DFT results

formula; symmetry; system; functional; remark; result; experiment
LiVPO4F; P-1; -; r2SCAN+U; -; "energy above hull 0.0 meV/atom; density 3.26 g/cm³"; -
MgO; Pm-3m; external pressure of 16 GPa; optB88-vdW; -; hole mass (harmonic mean over directions) 1.268 m_e; -
RhBa3C4; C2/m; -; r²SCAN; -; "shear modulus 16.7 GPa; Young's modulus 44.7 GPa; Poisson ratio 0.34; density 5.36 g/cm³; hydrostatic bulk modulus 44.9 GPa; universal anisotropy index 5.8"; -
Zn3WN4; Pmn21; Mn on Zn's site, site 4b at 0.25 0.33 0.5; r2SCAN with HSE06 band edges; -; "zero phonon line (electron capture at charge +1) 2.87 eV; relaxation energy (electron capture at charge +1) 0.52 eV; mean phonon energy (electron capture at charge +1) 74 meV; lower bound on the Huang Rhys factor (electron capture at charge +1) 7.0; emission peak if radiative (electron capture at charge +1) 2.35 eV"; -
Mn5(HAsO4)2(AsO4)2·10H2O; P-1; -; HSE; -; computed least direct gap 4.12 eV; -
AuPdTlCl6; Cm; -; r2SCAN+rVV10; -; "energy above hull 71 meV/atom; cohesive energy 2.75 eV/atom; density 4.71 g/cm³; formation energy with spin-orbit coupling -0.681 eV/atom"; -
MgSiP2; Pna21; at T = 300 K; r²SCAN; -; "frequency below which heat is carried (50%) 65 cm-1; frequency below which heat is carried (90%) 171 cm-1"; -
BeCdZnTe3; P3m1; -; HSE12; -; computed band gap 2.40 eV; -
film of orthorhombic ScSi(001) on rhombohedral AlF3(0001), lattice match 3; -; -; r2SCAN+rVV10 with HSE06 band edges; this method failed a lab check: a barrier's change between two metals on one substrate; "electron barrier 2.48 eV; hole barrier 8.27 eV"; -
Sn3InTe4; P4/mmm; gallium substitutional on tin (site 1 of 2), substituted fraction x = 1/12; GGA-PBEsol; -; density of states within about 0.4 eV of the Fermi level 0.306 states/eV per atom; -
RuSrGe3; I4mm; -; r²SCAN; -; "colour CIELAB (L*) 80; colour CIELAB (a*) 2; colour CIELAB (b*) 13; colour CIELAB (C*) 13"; -
ZrHf2N; Pnna; -; PET-MAD-S 1.6 (machine-learned potential); -; volume 17.5 Å³ per atom; -
SnAu2La; Fm-3m; -; r²SCAN; -; "nearest neighbours (Au–Sn) 3.13 Å; nearest neighbours (La–Au) 3.13 Å"; -
BaTe3; P-421m; -; r2SCAN+rVV10 and r2SCAN; -; "largest shear thickness coupling k2 0.0 %; largest clamped film e31f 0.09 C/m²; largest harvesting figure 0 GPa"; -
BaTiSn2O6; P4mm; -; MACE-MPA-0 (machine-learned potential); doubtful: it relaxed to a cell whose proportions differ from the given one's by over 8%; lowest optical phonon at the zone centre (negative if imaginary) -100.5 cm⁻¹; -
Al20Cr2Y; Fd-3m; -; r²SCAN; -; "mean on site force constant (Y) 94 N/m; mean on site force constant (Cr) 182 N/m; mean on site force constant (Al) 106 N/m"; -
InPtPdMg; F-43m; -; r²SCAN; -; "shear modulus 29.5 GPa; Young's modulus 82.5 GPa; Poisson ratio 0.40; density 11 g/cm³; hydrostatic bulk modulus 137 GPa; universal anisotropy index 12"; -
YBO2Se; Cmc21; -; HSE; -; computed band gap 3.28 eV; band gap = 3.45 eV (optical)
Cs3NpO4(OH)2·3H2O; C2/c; -; r2SCAN shifted to the HSE06 gap; -; "refractive index at long wavelengths 1.68; electronic permittivity 2.81; refractive index at 589 nm 1.70; birefringence at long wavelengths 0.128; birefringence at 589 nm 0.138; Abbe number 40"; -
NiV; P4/mmm; -; TM; -; "density of states within about 0.2 eV of the Fermi level 0.921 states/eV per atom; mean Fermi velocity 3.631 10⁵ m/s"; -
GaV4C3; P63/mmc; -; r²SCAN; -; "plasma energy (a) 3.0 eV; plasma energy (c) 1.5 eV"; -
SnCuLaSeS2; Cmcm; -; r²SCAN; -; "mean Bader charge (La) 1.85 e; mean Bader charge (Cu) 0.35 e; mean Bader charge (Sn) 1.09 e; mean Bader charge (Se) -1.04 e; mean Bader charge (S) -1.13 e"; -
Fr3BeH5; I4/mcm; -; r²SCAN; -; "mean Bader basin volume (Fr) 42.4 Å³; mean Bader basin volume (Be) 2.3 Å³; mean Bader basin volume (H) 15.6 Å³"; -
ML ZrSe2/PdTe2; -; -; r2SCAN+rVV10 with HSE06 band edges; this method failed a lab check: a barrier's change between two contacts, against spectra; "electron barrier 0.263 eV; hole barrier 0.779 eV"; -